Calculated properties

Formula & Symmetry & System & measured & Functional & Remark & Result \\
\hline
(111)-oriented Hf$_3$TiNi$_4$Ge$_4$ surface & P-43m, no. 215 & no spin & - & r2SCAN meta-GGA & - & surface energy per unit area 2.12 J/m² \\
ζ′-Au$_5$Sn & - & - & - & r2SCAN meta-GGA & - & ρλ product along the least favorable axis 15.5 ×10⁻¹⁶ Ω m² \\
Sr$_2$Cu$_2$SbP & P-6m2, no. 187 & - & - & r2SCAN meta-GGA & - & bulk elastic modulus 61 GPa \\
Ba$_2$NiSbO$_6$ & Fm-3m, no. 225 & - & - & r2SCAN meta-GGA & - & a-axis length 8.022 angstrom; ρ 7.092 g cm⁻³; mean nearest-neighbour distance 2.166 angstrom \\
MoNiP & Pnma, no. 62 & - & - & r2SCAN meta-GGA & - & absorption cross section per unit volume of a small sphere in water from 400 to 700 nm 11 μm²/μm³; absorption cross section per unit volume of a small sphere in water from 700 to 1350 nm 4.9 μm²/μm³ \\
GeBi$_2$Te$_4$ & R-3m, no. 166 & - & optical gap = 0.23 eV (298 K) & HSE06 hybrid DFT & - & calculated maximum gap around the Fermi energy 1.035 eV; calculated energy of the lowest unoccupied state relative to the highest occupied state 1.035 eV \\
YNi4Sn2 & I4/mcm & - & - & r2SCAN meta-GGA & - & mean atoms-in-molecules (AIM) basin volume for Y 16.2 Å3; mean atoms-in-molecules (AIM) basin volume for Ni 13.9 Å3; mean atoms-in-molecules (AIM) basin volume for Sn 20.1 Å3 \\
Sb2Se & C2/m & - & - & r²SCAN+rVV10 & - & stiffness matrix element C$_{11}$ 166 GPa; stiffness matrix element C$_{12}$ 17.5 GPa; stiffness matrix element C$_{13}$ 37.8 GPa; stiffness matrix element C$_{22}$ 94.6 GPa; stiffness matrix element C$_{23}$ 50.3 GPa; stiffness matrix element C$_{33}$ 77.5 GPa \\
Ge2Bi2Se5 & - & sheet, +0.5% biaxial strain in its plane & - & TPSS & - & effective mass of electrons 0.12 m0 \\
LiBF$_4$ & P3$_1$21, no. 152 & holes & - & HSE06 + spin-orbit coupling & The holes are so heavy that they may hop rather than move in bands, which the calculation assumes & thermopower S with 1e+18 carriers/cm³ at 600 K 944 μV K⁻¹; thermopower S with 1e+19 carriers/cm³ at 600 K 746 μV K⁻¹; thermopower S with 1e+20 carriers/cm³ at 600 K 548 μV K⁻¹; thermopower S with 1e+21 carriers/cm³ at 600 K 350 μV K⁻¹ \\
(213)-oriented Nd$_{10}$Au$_3$As$_8$O$_{10}$ surface & I4/m, no. 87 & terminated by As over Au & - & r2SCAN meta-GGA & - & work function 3.85 eV \\
SrIn$_4$Sn$_4$ & P4$_2$/nmc, no. 137 & - & - & r2SCAN meta-GGA & - & formation energy from the elements -0.10 eV/atom \\
LiRaLaS$_3$ & Pnma, no. 62 & - & - & r²SCAN+rVV10 & - & volume 26.5 Å³/atom \\
Na2CaMnAl2(PO4)2(OH)2F4 & P-1 & - & - & r²SCAN+U & - & volume 10.4 Å³/atom \\
Rh$_2$Ta$_9$S$_6$ & P-62m, no. 189 & - & - & r2SCAN meta-GGA & - & mean net atomic charge of Rh from Bader analysis -1.81 e; mean net atomic charge of Ta from Bader analysis 1.20 e; mean net atomic charge of S from Bader analysis -1.20 e \\
Au$_2$BrI & P4$_2$cm, no. 101 & - & - & MACE-MPA-0+D3(BJ) (machine-learned potential) & - & volume 30.1 Å³/atom \\
Nb$_2$RhSi$_2$ & C2/m, no. 12 & - & - & r2SCAN meta-GGA & - & bulk elastic modulus 216 GPa \\
(010)-oriented CsGaTe$_2$ surface & C2/c, no. 15 & - & - & r2SCAN meta-GGA & on (010), C next to Ga, H to Te & E$_a$(CH$_4$* dissociation, r2SCAN) 3.06 eV; r2SCAN E$_{act}$ for surface dissociation of CH$_4$ (gas-phase initial state) 2.981 eV; DFT-r2SCAN transition-state energy for bond cleavage in CH$_4$ 2.98 eV \\
Sb$_8$Te$_{82}$Se$_{10}$ glass (at.%) & - & - & - & r²SCAN+rVV10 & a learned potential made the glass; this method failed its lab check; its conductivities tend to be low & AF thermal conductivity at room temperature 0.150 W m-1 K-1; thermal diffusivity α at room temperature 0.131 mm²/s \\
ZrCu & P2$_1$/m, no. 11 & - & - & r2SCAN meta-GGA & - & ε$_2$ at 0.5 eV excluding the intraband (Drude) term 77; ε$_2$ at 0.75 eV excluding the intraband (Drude) term 63; ε$_2$ at 1 eV excluding the intraband (Drude) term 46; ε$_2$ at 1.25 eV excluding the intraband (Drude) term 34; ε$_2$ at 1.5 eV excluding the intraband (Drude) term 31; ε$_2$ at 2 eV excluding the intraband (Drude) term 17 \\
RbCaScS3 & P21/m & - & - & r²SCAN+rVV10 & - & ρ 3.08 g cm⁻³; formation energy with respect to competing phases 36 meV/atom; crystal binding energy relative to isolated atoms 4.88 eV/atom \\
Co$_8$NiAg & P3m1, no. 156 & - & - & EAM (force field) & - & bulk elastic modulus 165 GPa \\
PtSi & Cmcm, no. 63 & - & - & r2SCAN meta-GGA & - & DOS at the Fermi level 0.27 per eV per atom \\
C$_{16}$H$_{13}$NO$_5$ & P-1, no. 2 & - & - & r²SCAN+rVV10 shifted to the HSE06 gap & - & n(589 nm) at 43° from the a axis 1.71; n(589 nm) at 21° from c 2.02; n(589 nm) at 54° from the a axis 2.91 \\
Nb$_2$Ru & P-3m1, no. 164 & - & - & PBEsol+SOC & - & density of states within about 0.2 eV of the Fermi energy 0.488 states/eV per atom \\
GaCl$_3$ & P-1, no. 2 & at 3 GPa & GaCl3 (C2/m) at ambient pressure: volume = 29.31 Å³/atom (diffraction) & DFT-LDA & doubtful & volume 20.8 Å³/atom \\
ScAl$_7$N$_8$ & Cm, no. 8 & electrons & - & r²SCAN + spin-orbit coupling & - & thermopower S with 1e+18 carriers/cm³ at room temperature -345 μV K⁻¹; thermopower S with 1e+19 carriers/cm³ at room temperature -161 μV K⁻¹; thermopower S with 1e+20 carriers/cm³ at room temperature -59 μV K⁻¹; thermopower S with 1e+21 carriers/cm³ at room temperature -32 μV K⁻¹ \\
Sr$_3$Rh$_2$PaO$_9$ & C2/m, no. 12 & - & - & r2SCAN meta-GGA & - & DOS(E$_F$) (with SOC) 0.23 per eV per atom \\
CdZn$_2$O$_3$ & P6$_3$mc, no. 186 & - & - & HSE06 hybrid DFT & - & calculated VBM–CBM gap 1.65 eV \\
Sn$_4$Te$_3$Se & Cmmm, no. 65 & - & - & r²SCAN + spin-orbit coupling & The undoped crystal's own electrons and holes change the coefficient by 10 μV/K or more up to 10¹⁹ per cm³ at 300 K, up to 10¹⁹ at 600 K and up to 10²⁰ at 900 K, and the second set's often at heavier doping and lower temperature too. Those values, of which some even have their sign reversed, hang on the overlap, and on giving electrons and holes the same relaxation time. r2SCAN can close a real gap. HSE06 gives these bands no gap & thermoelectric power of the undoped crystal at room temperature with density-of-states scattering 37 μV K⁻¹; thermoelectric power of the undoped crystal at 600 K with density-of-states scattering 19 μV K⁻¹; thermoelectric power of the undoped crystal at 900 K with density-of-states scattering 22 μV K⁻¹ \\
Na(110) [Im-3m]/MoN(10-10) [P6$_3$mc] interface, coincidence cell 2 & - & - & - & r²SCAN+rVV10 & - & work of interfacial separation 1.29 J/m²; closest atomic contact across the interface 2.28 angstrom; ΔΦ (Na relative to MoN) -1.44 eV \\
BiAlO$_3$ & R-3, no. 148 & - & BiAlO3 (perovskite, R3c): density = 8.201 g/cm³ (from unit-cell volume) & r2SCAN meta-GGA & - & ρ 6.363 g cm⁻³; mean nearest-neighbour distance 1.933 angstrom; a-axis length 4.981 angstrom; length of lattice vector c 20.70 angstrom; average distance from the Bi site to its 6 nearest neighbors 2.700 angstrom \\